Calculated properties

r2SCAN+rVV10 run on potassium orthovanadate (I-42m) finished: average volume per atom = 19.8 Å^3/atom [observed: volume = 17.82 Å³/atom (diffraction)]
r2SCAN+rVV10 run on FrK5Cl6 (C2/m) finished: formation energy relative to the convex hull = 29 meV atom⁻¹, density = 2.67 g cm⁻³, E_form (SOC) = -2.256 eV per atom